Simulation summary

Within r2SCAN meta-GGA, Sc5Ag4Al (P4/mmm) is found to have an average volume per atom of 20 Å³ per atom.
Pd2CuAl3 (P4/mmm) was studied in r2SCAN meta-GGA, where its average volume per atom equals 14 Å³ per atom.
Within HISS, CrTa4NbB6 (P2/m) is found to have an average volume per atom of 11 Å³ per atom.
In experiments on Ba3SrTa2O9 (P63/mmc), the volume is 16.34 Å³/atom (diffraction). Within r2SCAN meta-GGA, Ba3SrTa2O9 (P63/mmc) is found to have an average volume per atom of 17 Å³ per atom.
Within r²SCAN+U, Ni3Si4O10(O2)2 (P-1) is found to have an average volume per atom of 11 Å³ per atom.
CuGaAlO2(PO4) (Cc) was studied in HSE06 hybrid DFT, where its average volume per atom equals 18 Å³ per atom.
Within HSE06+D3, C2HgN2Se2 (P21/c) is found to have an average volume per atom of 23 Å³ per atom.
CuAuTe2 (P3m1) was studied in r2SCAN meta-GGA, where its average volume per atom equals 27 Å³ per atom.